Task: estimate the r²SCAN result for Co6NiPd (No. 12).
Answer: PDOS(E_F) of cobalt 3d orbitals per eV per atom of Co 0.58, PDOS(E_F) of nickel 3d orbitals per eV per atom of Ni 0.46 and PDOS(E_F) of palladium 4d orbitals per eV per atom of Pd 0.21

Q: What does r2SCAN+rVV10 give for MnP2S6 (No. 5)?
A: The M_tot (monolayer) is 3 μB per formula unit, the out-of-plane distance between a layer's outermost nuclei is 3.14 Å, the monolayer strain on release from the crystal is 0.0 %, the interlayer spacing in the crystal is 6.38 Å and the shortest interlayer contact is 3.70 Å.

Task: estimate the r²SCAN result for Hf4Ru5Sn (No. 123).
Answer: imaginary part of the dielectric constant due to interband transitions at 3 eV 19 and imaginary part of the dielectric constant due to interband transitions at 5 eV 13

Q: What does r²SCAN give for a neutral In vacancy in Ti2InN (P63/mmc) (In-rich)?
A: The defect formation energy without geometry optimisation is 2.04 eV and the change in net magnetisation is 0.0 μB.

Task: estimate the r2SCAN+rVV10 result for C12H19BO4 (P-1).
Answer: electron effective mass m* 13.00 mₑ

Task: estimate the r2SCAN+U result for SrMoAsO6 (No. 149).
Answer: density-of-states mass of conduction electrons 10 mₑ, conduction band effective density of states N_c at 300 K 8.2e+20 cm^-3, energy offset of the next same-spin conduction band 0.11 eV, hole effective mass m_h* 3.6 mₑ, valence-band density-of-states effective mass 3.7 mₑ and 300 K effective density of valence-band states N_V 1.8e+20 cm^-3

As measured, B2S3 (P21/c) has a volume of 20.04 Å³/atom (diffraction).
Task: estimate the r²SCAN result for B2S3 (No. 1).
Answer: volume 47.5 Å^3/atom

Experimentally, Ga0.5In0.5Sb (alloy, F-43m) has a band gap of 0.43 eV.
Q: What does HSE06 give for CuAu-ordered InGaSb2 (No. 115)?
A: The calculated band gap is 0.40 eV.

Task: estimate the r²SCAN result for MgScRhPt (No. 111) (remark: doubtful).
Answer: relative energy E_rel (reference: F-43m ordering) -7.390 meV atom⁻¹

Q: What does r²SCAN give for Li2CdSiS4 (No. 31) (at 300 K)?
A: The frequency below which phonons contribute 50% of κ_L in 100 nm grains is 46 1/cm and the frequency below which phonons contribute 90% of κ_L in 100 nm grains is 147 1/cm.

Q: What does r²SCAN give for Hf3ZrGa2 (No. 42) (remark: metallic, and in good metals electrons carry most of the heat)?
A: The K/G is 1.75, the longitudinal elastic wave velocity (v_l) is 4.47 km/s, the shear wave velocity is 2.55 km/s, the mean sound velocity v_m is 2.83 km/s, the T_D is 312 K and the theoretical minimum κ_L is 0.73 W m⁻¹ K⁻¹.

Q: What does r2SCAN+SOC give for conduction-band electrons in Ba2OsH6 (No. 225)?
A: The absolute Seebeck coefficient S(T = 900 K) at doping level N = 1e+18 cm⁻³ is -785 μV K⁻¹, the absolute Seebeck coefficient S(T = 900 K) at doping level N = 1e+19 cm⁻³ is -586 μV K⁻¹, the absolute Seebeck coefficient S(T = 900 K) at doping level N = 1e+20 cm⁻³ is -388 μV K⁻¹ and the absolute Seebeck coefficient S(T = 900 K) at doping level N = 1e+21 cm⁻³ is -186 μV K⁻¹.

Task: estimate the r2SCAN+rVV10 result for P-4m2 Ga2AsP(112) [zincblende (110)] on Pnma LaRhO3(100).
Answer: work of interfacial separation 1.88 J/m^2, shortest film–substrate distance 1.89 Å and potential step due to the interface dipole 0.46 eV

Task: estimate the r2SCAN with HSE06 band edges result for an interstitial hydrogen atom (H_i) in Cu2In2TeS3 (No. 5) (in the growth that favours it most) (remark: further charges may be stable).
Answer: formation energy at the VBM for charge state +1 0.81 eV, formation energy at the VBM for charge state 0 1.81 eV and formation energy at the VBM for charge state -1 2.64 eV

Task: estimate the r²SCAN result for Sc3Ti (P63/mmc).
Answer: density of states at the Fermi level 1.19 per eV per atom

Q: What does r²SCAN give for Ag6BrF7 (No. 146)?
A: The electric field gradient V_zz at Br is -14.3 ×10²¹ V/m², the bromine electric field gradient (EFG) asymmetry parameter is 0.00, the absolute value of eQV_zz/h at the bromine nucleus is 107 MHz and the highest nuclear quadrupole resonance frequency of bromine is 53.5 MHz.